DFT results

Crystal  Space group  Case  Method  Remark  Result  measured
HgIn₂S₄ thiospinel  -  -  r2SCAN meta-GGA  -  D_calc 5.66 g/cm^3; signed distance to the hull of all other phases (positive above) -27 meV atom⁻¹; cohesive energy 3.08 eV/atom  density 5.79 g/cm³ (spinel, directly measured density)
kotulskite (PdTe)  -  at 2 GPa  PET-OMAD-S (machine-learned potential)  -  lowest zone-center optical phonon frequency (negative if imaginary) 88.63 1/cm  -
TmAg₂AsS₄  P2, #3  -  r2SCAN+rVV10  -  volume per atom 21 Å3/atom  -
CsB2F7  P21/m  -  r2SCAN0  -  net magnetization 0.0 μ_B/atom  -
ordered InP₀.₇₅As₀.₂₅  P-4m2, #115  -  PET-MAD-S 1.6 (machine-learned potential)  -  volume per atom 26 Å3/atom  -
KF  Fm-3m  +3% biaxial strain in the (001) plane  DFT (PBEsol)  -  volume per atom 20 Å3/atom  unstrained KF (Fm-3m): volume 19.11 Å³/atom (diffraction)
wurtzite CdSe  -  -  DFT (PBEsol)  -  a-axis length 4.308 Å; unit cell dimension c 7.031 Å; D_calc 5.625 g/cm^3; average distance from each atom to its closest neighbor 2.636 Å; shortest Cd nearest-neighbour distance 2.636 Å; largest Cd–ligand distance in the first coordination shell 2.641 Å  a = 6.05 Å, density 5.66 g/cm³ (cadmoselite, wurtzite type, X-ray density)
α-SnO  P4/nmm, #129  2D sheet, 1 layer  PBE+D3(BJ)  -  cleaving energy 0.5 J/m²  -
Tl₃SbSe₃  P2₁3, #198  -  HSE06 hybrid DFT  -  calculated energy gap 1.5 eV  -
Ba₂EuNbO₆ (barium europium niobium oxide)  C2/m, #12  -  r2SCAN meta-GGA  -  net magnetization 0.6 μ_B/atom  -
A15 Nb₃Sb  -  -  PET-OMAD-S (machine-learned potential)  -  formation energy from the elements -0.3 eV/atom  -
ordered In₁.₅Al₀.₅Se₃  Pm, #6  -  at 0 K, r2SCAN+rVV10  -  largest clamped electro-optic coefficient 8.57 pm/V; highest clamped EO figure of merit n³r 144.0 pm/V; maximum clamped electro-optic figure of merit n³r/ε (ε along the field) 17.99 pm/V  -
Na₄PdPtAs₄ (sodium palladium platinum arsenide)  C2/m, #12  (1 0 0) surface plane, 20.4 Å film  DFT (PBE)  -  surface energy per unit area 0.2 J/m²  -
Gd-Cu-Au compound GdCu₄Au  F-43m, #216  -  r2SCAN meta-GGA  -  volume per atom 15 Å3/atom  -
LiAu4  I4/m  -  DFT (PBE)  -  bulk elastic modulus 109 GPa  -
HfSn₃O₈ (hafnium tin oxide)  Immm, #71  -  r2SCAN+rVV10  doubtful: it includes the strain energy of another functional's geometry  energy of mixing ΔE_mix (reference states: SnO₂ and HfO₂, both in space group P42/mnm) 16.03 meV atom⁻¹  -
Ti₃B₄Sb  P-6m2, #187  -  r2SCAN meta-GGA  -  minimum over directions of the r2SCAN phonon-limited resistivity ρ at 300 K 16.05 μΩ·cm; resistivity ratio of the least conductive to the most conductive direction at the r2SCAN level 2.63; r2SCAN electron-phonon resistivity at 77 K in the Ziman approximation 2.71 μΩ·cm; r2SCAN relative temperature coefficient of the electron-phonon resistivity, d(ln ρ)/dT, at 300 K 0.40 % per K; Drude transport lifetime τtr at T = 300 K 14.4 fs; intraband plasma energy at the r2SCAN level 4.10 eV  -
SrCaRh₄Ge₄ (strontium calcium rhodium germanide)  P4/mmm, #123  no spin  r2SCAN meta-GGA  -  bulk elastic modulus 100 GPa  -
AlN (aluminum nitride)  -  +3% biaxial strain in the (0001) plane  GW (G₀W₀@PBE)  -  calculated minimum vertical band gap 5.134 eV  unstrained AlN (wurtzite, P63mc): band gap 6.2 eV (298 K)
GaP (gallium phosphide)  -  -  DFT (PBEsol)  without LO-TO splitting  ω_max(Γ) 357 1/cm  highest zone-centre phonon 366 cm⁻¹ (300 K, infrared reflectivity)
Sc-Cu-Sn compound ScCuSn  P6₃mc, #186  -  r2SCAN meta-GGA  -  minimum over directions of the r2SCAN phonon-limited resistivity ρ at 300 K 16.58 μΩ·cm; resistivity ratio of the least conductive to the most conductive direction at the r2SCAN level 2.92; r2SCAN electron-phonon resistivity at 77 K in the Ziman approximation 3.09 μΩ·cm; r2SCAN relative temperature coefficient of the electron-phonon resistivity, d(ln ρ)/dT, at 300 K 0.366 % per K; τ_Drude (300 K, r2SCAN) 58.8 fs; intraband plasma energy at the r2SCAN level 1.98 eV  -
ordered ZnTe₀.₂₅Se₀.₇₅  P-43m, #215  -  Stillinger-Weber (force field)  -  polycrystalline transverse sound velocity 2.479 km s⁻¹; ΘD (elastic) 284.6 K  -
Y2MgGe2  P4/mbm  -  r2SCAN meta-GGA  -  formation energy from the elements -0.9 eV/atom  -
matlockite-type SrClF  P4/nmm  -  r2SCAN meta-GGA  -  D_calc 3.97 g/cm^3; signed distance to the hull of all other phases (positive above) -57 meV atom⁻¹; cohesive energy 4.93 eV/atom  -